Computed values

We ran LC-ωPBE on Rb2VF4 (space group I4/mmm) (biaxial ε_∥ = -0.5%, (001) plane) and found that its volume is 17.4 Å³ per atom.
When Sr3AlN3 (space group P63/m) is calculated with r2SCAN, the energy above hull is 49 meV/atom, the cohesive energy is 4.31 eV/atom and the density is 4.10 g/cm³.
We ran PBEsol on Mn9Co7 (space group Pm-3m) and found that its current weighted mean free path at 300 K is 19 nm and its currents spin polarisation towards the majority is -32 %.
When CaPtGa (space group Pnma) is calculated with r²SCAN+rVV10, the work of adhesion to sapphire(0001) by r2SCAN+rVV10 is 2.00 J/m².
We ran DD-RSH-CAM+SOC on Sr2GaNbO6 (space group I4/m) and found that its calculated smallest direct gap is 6.309 eV. Experiment gives it a band gap of 3.8 eV (powder, diffuse reflectance).
When Rb2K2HgBi2 (space group R-3m) is calculated with r²SCAN+rVV10, the energy above hull is 5 meV/atom, the cohesive energy is 1.81 eV/atom, the density is 4.34 g/cm³ and the formation energy with spin-orbit coupling is -0.488 eV/atom.
When Ni2P2Se3S3 (space group P1) (at 600 K) is calculated with r²SCAN+rVV10, the frequency below which heat is carried in 100 nm grains (50%) is 53 cm-1 and the frequency below which heat is carried in 100 nm grains (90%) is 84 cm-1.
We ran LAK on HfFeRhIn (space group P-42m) and found that its density of states within about 0.4 eV of the Fermi level is 0.182 states/eV per atom.
We ran r2SCAN on CuRhO2 (space group P63/mmc) and found that its electron density of states mass is 2.1 m_e, its effective density of conduction states at 300 K is 7.5e+19 per cm³, its distance to the next conduction band is 0.83 eV, its hole mass is 2.4 m_e, its hole density of states mass is 6.1 m_e and its effective density of valence states at 300 K is 3.8e+20 per cm³.
When Y3AlO (space group Cmcm) is calculated with r2SCAN, the shear modulus is 55.0 GPa, the Young's modulus is 134 GPa, the Poisson ratio is 0.22, the density is 4.75 g/cm³, the hydrostatic bulk modulus is 80.5 GPa and the universal anisotropy index is 0.14.
When Cmcm InVO4(011) on I-42d ZnSiAs2(100) is calculated with r²SCAN+rVV10, the work of separation is 0.85 J/m², the shortest distance across is 1.68 Å and the interface dipole is 0.12 eV.
We ran r²SCAN+rVV10 on Zr(HPO3)2 (space group P-3) and found that its rms displacement at 298 K (O, c) is 0.178 Å and its rms displacement at 298 K (O, perpendicular to c) is 0.122 Å.
We ran r2SCAN on LaRh3P (space group I4mm) and found that its states at the Fermi level is 0.50 per eV per atom.
When the (001) surface of NiSi3P4 (space group I-42m) (ending in NiSi over 2 P, from the bulk band edges) is calculated with r2SCAN, the surface electron affinity is 4.04 eV.
When p-type transport in ZrSe2 (space group R-3m) is calculated with r²SCAN + spin-orbit coupling (remark: The undoped crystal's own electrons and holes change the coefficient by 10 μV/K or more up to 10¹⁹ per cm³ at 600 K and up to 10¹⁹ at 900 K, and the second set's often at heavier doping and lower temperature too. Those values, of which some even have their sign reversed, hang on the gap, and on giving electrons and holes the same relaxation time. r2SCAN usually makes a gap too narrow. HSE06 gives these bands a gap of 0.71 eV), the Seebeck coefficient at 300 K (doping 1e+18 per cm³) is 418 μV/K, the Seebeck coefficient at 300 K (doping 1e+19 per cm³) is 234 μV/K, the Seebeck coefficient at 300 K (doping 1e+20 per cm³) is 112 μV/K and the Seebeck coefficient at 300 K (doping 1e+21 per cm³) is 31 μV/K.
When conduction-band electrons in Ba2LaTaO6 (space group C2/m) is calculated with r²SCAN + spin-orbit coupling, the highest power factor over relaxation time (300 K) is 15 ×10¹⁰ W/(m K² s), the highest power factor over relaxation time (600 K) is 45 ×10¹⁰ W/(m K² s) and the highest power factor over relaxation time (900 K) is 72 ×10¹⁰ W/(m K² s).